compound; symmetry; system; experimental value; functional; volume [Å³/atom]
monoclinic AlNbO4; No. 12; -; -; r²SCANh; 11.7
Y3Ni7Ge4; C2/m; -; -; r²SCAN; 15.1
MgMn2O4; I41/amd; -; volume 10.88 Å³/atom (diffraction); revTPSS; 10.9
Rb2K3AgO2Te; Pmm2; -; -; r²SCAN+D4; 31.3
BaAg2Ge2; No. 139; -; volume 22.42 Å³/atom (diffraction); r²SCAN; 23.0
Ba3MgRu2O9; No. 164; -; -; r²SCAN; 13.1
MgHg2; No. 139; -; volume 21.60 Å³/atom (diffraction); r²SCAN; 21.7
Rh2O3(II)-type In2O3; -; -; In2O3 (R-3c): volume 12.61 Å³/atom (diffraction); r²SCAN; 12.3
HfTi2N; No. 12; -; -; r²SCAN; 14.8
Cs6AgO2; No. 12; -; -; r²SCAN+rVV10; 45.6
half-Heusler ZrPdSn; -; +2% (111) biaxial strain; unstrained ZrPdSn (F-43m): volume 21.05 Å³/atom (diffraction); optB88-vdW; 22.4
YCu3Ge2; No. 139; -; -; r²SCAN; 15.8
MgCu2O3; No. 59; ε_[100] = -1%, uniaxial; unstrained MgCu2O3 (Pmmn): volume 9.94 Å³/atom (diffraction); optPBE-vdW; 10.4
IrAsTe; No. 31; -; -; GGA-PBEsol; 20.3
Sr2ZnIn2; No. 12; -; -; r²SCAN; 30.4
ZrOTe; No. 129; -; -; LDA; 18.7